Calculated properties

RbMnI3 (P-1) by MS-B86bl -> maximum local spin moment 4.301 μ_B
CaMn2P2 (P-3m1, trigonal), uniaxial ε_[0001] = +1.5%, ε_⊥ = 0 by HSE06 -> maximum local spin moment 4.522 μ_B; vs lab value: CaMn2P2 (P-3m1): ordered moment = 4.2 μB (for Mn, give or take 0.5, at a low temperature, by neutron diffraction, on a single crystal)
CrAsSe4 (C2/m, monoclinic), 120° spiral spin structure by LDA -> maximum local spin moment 2.048 μ_B, energy relative to the ferromagnetically initialized state 98.38 meV per Cr atom
NbZrVS6 (P3m1, trigonal) by HSE06 -> maximum local spin moment 1.237 μ_B
In2MnZnF6 (Fm-3m, cubic), -2% axial strain in the [110] direction by HSE06 -> maximum local spin moment 4.441 μ_B
MnSe2O5(001) slab (C2/c, monoclinic), thickness t = 12.7 Å by r2SCAN -> maximum local spin moment 4.391 μ_B
BaSrCrSnO6 (F-43m, cubic), biaxial ε_∥ = -1.5%, (001) plane by HSE06 -> maximum local spin moment 1.962 μ_B
Ba3Ta2CrO9 (C2/m, monoclinic) by PBE+U -> maximum local spin moment 3.680 μ_B
BaRhBiO6 (P312, trigonal) by BEEF-vdW -> maximum local spin moment 1.008 μ_B
Li2MnBr5 (Cm, monoclinic) by mBEEF -> maximum local spin moment 3.913 μ_B
NaMnO2 (P-1, triclinic) by r2SCAN -> maximum local spin moment 3.655 μ_B; vs lab value: ordered moment = 2.92 μB (for Mn, neutron powder diffraction)
Mn2Ti3O8 (C2/m, monoclinic) by PBEsol (remark: not the ground state) -> maximum local spin moment 3.966 μ_B
LaCrS3 (R-3, rhombohedral) by LDA (remark: doubtful: the result may have an error that comes from the set-up or the analysis) -> maximum local spin moment 2.508 μ_B
Li14Mn2O9 (P-3, trigonal), biaxial ε_∥ = +3%, (0001) plane by HISS -> maximum local spin moment 4.143 μ_B, energy difference ΔE with respect to the unstrained lattice 7.424 meV atom⁻¹, mean biaxial stress (tension positive) 4.115 GPa
Rb2NaRuF6(110) slab (Fm-3m, cubic), thickness t = 9.0 Å by r2SCAN -> maximum local spin moment 0.704 μ_B
CrHfF6 (I4/mmm, tetragonal), ↑↓↑↓ spin stacking of (110) planes by PBEsol+SOC -> maximum local spin moment 3.714 μ_B